| Formula | Symmetry | System | measured | Method | Remark | Result |
|---|---|---|---|---|---|---|
| MoCrCN | P3m1 | -2% biaxial strain in the (0001) plane | - | WC | - | density of states within about 0.2 eV of the Fermi level 0.461 states/eV per atom; mean Fermi velocity 4.432 10⁵ m/s |
| Ni₃Cr | Pmmm | - | - | PBEsol | without LO-TO splitting | highest zone-center phonon 294 cm-1 |
| Zn₃AsI₂Cl | Pm | - | - | HSE06 | - | computed band gap 2.10 eV |
| In₂ZnMg₆ | P4₂/mnm | - | - | r2SCAN | - | resistivity times mean free path along worst axis 11.7 ×10⁻¹⁶ Ω m² |
| Rb2LaSbTe3S | Pm | - | - | r2SCAN | - | density 4.657 g/cm³; mean distance to the nearest neighbour 3.057 Å; lattice constant a 8.075 Å; lattice constant b 4.479 Å; lattice constant c 8.776 Å; β of the conventional cell 108.1 ° |
| AgLaF₄ | P4/mmm | - | - | r2SCAN | - | formation energy -3.33 eV/atom |
| Cs3La2ErTe6 | C2/m | - | - | r2SCAN+rVV10 | - | formation energy -1.71 eV/atom |
| half-Heusler PbAuLa | - | - | - | r2SCAN | - | formation energy -0.88 eV/atom |
| Ge₄Se₉ | Pca2₁ | As_Se, site 4a at 0.15 0.3 0.09 | - | r2SCAN+rVV10 with HSE06 band edges | - | transition level above valence band (+1/0) 0.65 eV; transition level below conduction band (+1/0) 1.62 eV; transition level above valence band (0/-1) 1.36 eV; transition level below conduction band (0/-1) 0.91 eV |
| Cu₂Mo(NH₃)₄(CN)₈ | Fdd2 | - | - | r2SCAN+rVV10 | - | mean Bader charge (Cu) 1.20 e; mean Bader charge (Mo) 1.87 e; mean Bader charge (C) 0.83 e; mean Bader charge (N) -1.34 e; mean Bader charge (H) 0.43 e |
| NiBi₂O₆ | P4₂/mnm | double counting: following, bands: r2scan, kelvin: 600, wavelength: 633 | - | r2SCAN+DMFT at 600 K with a U on the anions | as a metal, which may be false | paramagnet's gap in DMFT's optics 0.0 eV; reflectance at 633 nm by DMFT 19 %; absorption coefficient at 633 nm by DMFT 4.5 per μm; weight of the conductivity under 0.5 eV by DMFT, as a share of the bands' 5 %; solar absorptance of a metal's flat surface by DMFT 82 %; daylight transmittance of a metal's 10 nm film by DMFT 78 % |
| Zn₃PbSe₂Te₂ | Pmm2 | on the lattice of CdZn3Se2Te2 | - | optB88-vdW | - | computed band gap 0.93 eV |
| Co₁₁Tm₃B₄ | P6/mmm | - | - | r2SCAN | - | mean Bader charge (Tm) 1.58 e; mean Bader charge (Co) -0.25 e; mean Bader charge (B) -0.49 e |
| anti-Ruddlesden-Popper Sr₄Sb₂O | I4/mmm | hole carriers | - | r2SCAN with spin–orbit coupling | - | Seebeck coefficient at 900 K (doping 1e+18 per cm³) 610 μV/K; Seebeck coefficient at 900 K (doping 1e+19 per cm³) 416 μV/K; Seebeck coefficient at 900 K (doping 1e+20 per cm³) 225 μV/K; Seebeck coefficient at 900 K (doping 1e+21 per cm³) 74 μV/K |
| AlP(110)/Ca₃SnO(110) junction | - | - | - | r2SCAN+rVV10 | - | work of separation 0.96 J/m²; shortest distance across 2.64 Å; interface dipole 2.13 eV |
| Rb2PdF2Br2 | Pmm2 | - | - | TM | - | computed band gap 1.27 eV |
| CsAgZrSe2S | P21/m | - | - | r2SCAN+rVV10 shifted to the HSE06 gap | - | refractive index at 589 nm (at 24° from a) 2.66; refractive index at 589 nm (at 47° from c) 3.00; refractive index at 589 nm (along b) 3.28 |
| GaZn₂AgSe₂S₂ | Cm | - | - | Boltzmann equation in r2SCAN+rVV10 | - | share of the lattice thermal conductivity that is tunnelling between modes at 300 K by the Boltzmann equation in r2SCAN 4.98 %; ratio of the best direction's lattice thermal conductivity to the worst's at 300 K by the Boltzmann equation in r2SCAN 1.69; lattice thermal conductivity in its worst direction at 300 K by the Boltzmann equation in r2SCAN 1.49 W/(m K); mean width of the phonons, as a share of their frequency, at 300 K by the Boltzmann equation in r2SCAN 2.62 %; mean lattice thermal conductivity at 300 K by the Boltzmann equation in r2SCAN 1.93 W/(m K) |
| PdCo | Pmma | +3% biaxial strain in the (001) plane, other dimensions held | unstrained PdCo (phase not stated): ordered moment 1.97 μB (for Co, neutron diffraction) | vdW-DF | - | density of states within about 0.2 eV of the Fermi level 1.197 states/eV per atom; mean Fermi velocity 2.480 10⁵ m/s; spin polarisation near the Fermi level -78.96 %; largest spin moment on one atom 1.908 μB |
| Fd-3m C(100) on P-3m1 SrMg2N2(10-11) | - | - | - | r2SCAN+rVV10 | - | work of separation 0.824 J/m²; shortest distance across 2.35 Å; interface dipole 1.79 eV |
| CoLa₃Si₂ | Pnma | - | - | r2SCAN+DMFT at 600 K with a fixed double counting | - | magnetic ions' share of the states at the poorer edge of the gap by DMFT, taken as 0 if there is no gap or a wide band sets it 0.00 % |
| FrLaNb2O7 | P4/mmm | - | - | r2SCAN | - | mean Bader basin volume (Fr) 37.2 Å³; mean Bader basin volume (La) 17.4 Å³; mean Bader basin volume (Nb) 9.3 Å³; mean Bader basin volume (O) 14.6 Å³ |
| PdPtAu2 | R3m | - | - | r2SCAN | - | reflectance (450 nm) 59 %; reflectance (550 nm) 65 %; reflectance (633 nm) 65 %; reflectance (650 nm) 65 % |
| CdSrB₈O₁₄ | Pm | - | - | a hybrid's calculation of manganese's light (HSE06 ΔSCF on r2SCAN+U's structure, scaled to measurement) | - | energy of Mn²⁺'s emission 2.4 eV |